r2SCAN meta-GGA run on Zr4AgS8 (space group No. 216) finished: formation energy per atom = -1.64 eV atom⁻¹
r2SCAN meta-GGA run on BiNi9Mn2 (space group No. 123) finished: formation energy per atom = -0.05 eV atom⁻¹
r2SCAN+rVV10 run on POF (space group No. 4) finished: formation energy per atom = -2.03 eV atom⁻¹
r2SCAN meta-GGA run on Rh5Cr2Mo (space group No. 139) finished: formation energy per atom = -0.11 eV atom⁻¹
r2SCAN meta-GGA run on Cu5Ag4Co3 (space group No. 156) finished: formation energy per atom = 0.19 eV atom⁻¹
r2SCAN+rVV10 run on Bi2Pd3Sr (space group No. 12) finished: formation energy per atom = -0.55 eV atom⁻¹
r2SCAN+U run on Ag3NiNbO5 (space group P-1) finished: formation energy per atom = -1.40 eV atom⁻¹
r2SCAN meta-GGA run on ZrScB24 (space group No. 166) finished: formation energy per atom = -0.23 eV atom⁻¹
r2SCAN+U run on CrRbAs2O7 (space group No. 2) finished: formation energy per atom = -1.83 eV atom⁻¹
r2SCAN+rVV10 run on TaCsI6 (space group No. 15) finished: formation energy per atom = -0.88 eV atom⁻¹
r2SCAN meta-GGA run on LaYbAl3O7 (space group P21) finished: formation energy per atom = -3.41 eV atom⁻¹
r2SCAN meta-GGA run on MnPt2 (space group P4/mmm) finished: formation energy per atom = -0.53 eV atom⁻¹
r2SCAN meta-GGA run on SnCs4O4 (space group No. 12) finished: formation energy per atom = -1.44 eV atom⁻¹
PET-MAD-S 1.6 (machine-learned potential) run on TlF (space group P63/mmc) (remark: doubtful: it includes the strain energy of another functional's geometry) finished: formation energy per atom = -1.82 eV atom⁻¹; vs experiment: TlF (rhomb, Pbcm): formation enthalpy -325.5 kJ/mol (298 K)
r2SCAN meta-GGA run on Zn3Au4Cu (space group No. 139) finished: formation energy per atom = -0.19 eV atom⁻¹
r2SCAN meta-GGA run on VNa3O3S (space group No. 161) finished: formation energy per atom = -2.10 eV atom⁻¹
r2SCAN+rVV10 run on NiNdGe3 (space group No. 65) finished: formation energy per atom = -0.65 eV atom⁻¹
r2SCAN+rVV10 run on Ba5Bi2 (space group C2/c) finished: formation energy per atom = -0.85 eV atom⁻¹
r2SCAN meta-GGA run on Pt3NiFe2 (space group No. 65) finished: formation energy per atom = -0.31 eV atom⁻¹
HSE06 hybrid DFT run on Pt2VZrSe8 (space group No. 10) (remark: doubtful: it includes the strain energy of another functional's geometry) finished: formation energy per atom = -0.77 eV atom⁻¹
PET-OMAD-S (machine-learned potential) run on K2Sb2SSe3 (space group No. 1) finished: formation energy per atom = -0.69 eV atom⁻¹
r2SCAN meta-GGA run on Ba3CaIr2O9 (space group P-3m1) finished: formation energy per atom = -2.20 eV atom⁻¹
r2SCAN+D3 run on Ni3TeO6 (space group No. 146) finished: formation energy per atom = -1.20 eV atom⁻¹; vs experiment: formation enthalpy -1265 kJ/mol, or -1.311 eV/atom (powder, 298 K, transpiration vapour pressure)
BEEF-vdW run on LaInCaTe3 (space group Cmcm) (remark: doubtful: it includes the strain energy of another functional's geometry) finished: formation energy per atom = -1.10 eV atom⁻¹
r2SCAN+U run on FeLuTeO6 (space group No. 163) finished: formation energy per atom = -2.17 eV atom⁻¹
HSE06 hybrid DFT run on Co2Pt3Ni2 (space group I4mm) (remark: doubtful: the cell isn't fully relaxed) finished: formation energy per atom = -0.29 eV atom⁻¹
r2SCAN+rVV10 run on C5H8N4O6 (space group No. 2) finished: formation energy per atom = -0.48 eV atom⁻¹
GGA-PBEsol run on HgCdSeS (space group No. 9) finished: formation energy per atom = -0.40 eV atom⁻¹
r2SCAN+rVV10 run on LiAgSr2Br6 (space group R3) finished: formation energy per atom = -1.84 eV atom⁻¹
PET-OMAD-S (machine-learned potential) run on MoTa4Te10 (space group No. 160) (remark: doubtful: it includes the strain energy of another functional's geometry) finished: formation energy per atom = -0.33 eV atom⁻¹
r2SCAN meta-GGA run on TlGeAsO6 (space group No. 149) finished: formation energy per atom = -1.38 eV atom⁻¹
r2SCAN+rVV10 run on C9H10ClCuNO3P (space group P-1) finished: formation energy per atom = -0.28 eV atom⁻¹